Calculated properties

Ca2HfTaP4 [P2/m]; r2SCAN; wavelength at the reflectance minimum: 420 nm; R at the reflectance dip: 29 %
Ca3VN3 [Cmcm]; r2SCAN; centre of the most intense infrared absorption band: 714 cm-1; integrated IR intensity (strongest peak): 1482 km/mol; total infrared absorption intensity: 6341 km/mol; highest infrared-active longitudinal optical mode frequency: 827 cm-1
Ba2MnZrO6 [Fm-3m]; HSE06; maximum absolute site-projected moment within Mn spheres: 2.66 μB
δ-Ni3Sb; PBEsol; modulus of rigidity: 60 GPa; elastic modulus: 164 GPa
titanite-type CaAlTaO5, (11-2) surface, outermost layer O, subsurface O and CaAlO, from the bulk band edges; r2SCAN; surface ionization energy: 7.97 eV
zircon lutetium orthovanadate; PBEsol; mass density: 6.351 g/cm³; ⟨d_NN⟩: 1.794 Å; a-axis lattice constant: 7.006 Å; c-axis lattice parameter: 6.176 Å; mean Lu-site bond distance (CN = 8): 2.314 Å; vs experiment: density = 6.266 g/cm³ (zircon-type, single crystal, 296 K, X-ray density, single-crystal X-ray diffraction), a = 7.025, c = 6.235 Å (powder)
δ-Ni2Si(100) on an orthorhombic BaSi2O5(100) substrate; r²SCAN+rVV10; shortest interatomic distance across the interface: 2.02 Å; interface dipole potential: 2.70 eV
Ti2Te3 [R-3], (2-1-16) surface, outermost layer 3 Te, subsurface Ti; r²SCAN+rVV10; direction-averaged surface stress (tensile positive): 0.5 N/m
NiPd6Te [Fm-3m], double counting: fixed, bands: pbesol, kelvin: 600; PBEsol+DMFT at 600 K with a fixed double counting, paramagnetic; energy gap from paramagnetic DMFT: 0.0 eV; maximum persistent local magnetic moment along one axis in the paramagnetic state (DMFT): 0.80 μB; max. local √⟨m_z²⟩ (DMFT): 1.05 μB
sulfur trioxide (SO3) [P2_1/c], (10-1) surface, outermost layer O, subsurface S; r²SCAN+rVV10; direction-averaged surface stress (tensile positive): 0.0 N/m
FeAlRh2O6 [R3]; r²SCAN+U; mass density: 6.38 g/cm³; formation energy ΔE_cp relative to the most competing phases: 82 meV per atom
MgZr8Pb3C6 [P63/mcm]; r2SCAN; formation energy: -0.72 eV per atom
L12 HfPt3 [Pm-3m]; r2SCAN; net spin moment: 0.00 Bohr magnetons per atom
Zr3Ni2PdAl3 [P-62m]; r2SCAN; modulus of rigidity: 60.8 GPa; elastic modulus: 160 GPa; Poisson coefficient: 0.32; mass density: 6.46 g/cm³; inverse volume compressibility: 147 GPa; universal elastic anisotropy index: 2.3
CaAs2O6 [P6_3/mcm]; r²SCAN shifted to the HSE06 gap; direct absorption edge (α = 1 μm⁻¹): 6.12 eV; calculated absorption edge offset above E_g: 0.47 eV; direct absorption edge (α = 10 μm⁻¹): 6.52 eV; 589 nm absorption coefficient due to k-conserving transitions: 0.00 per μm; ideal solar cell efficiency η (thickness L = 0.5 μm, direct absorption): 0.0 %
Ba6Te5Se [C2/m]; r²SCAN+rVV10; band gap pressure coefficient: -58.7 meV/GPa; calculated band gap volume deformation potential: 1.96 eV; calculated rate of change of the minimum vertical gap with the natural logarithm of volume: 1.80 eV; inverse volume compressibility: 33.4 GPa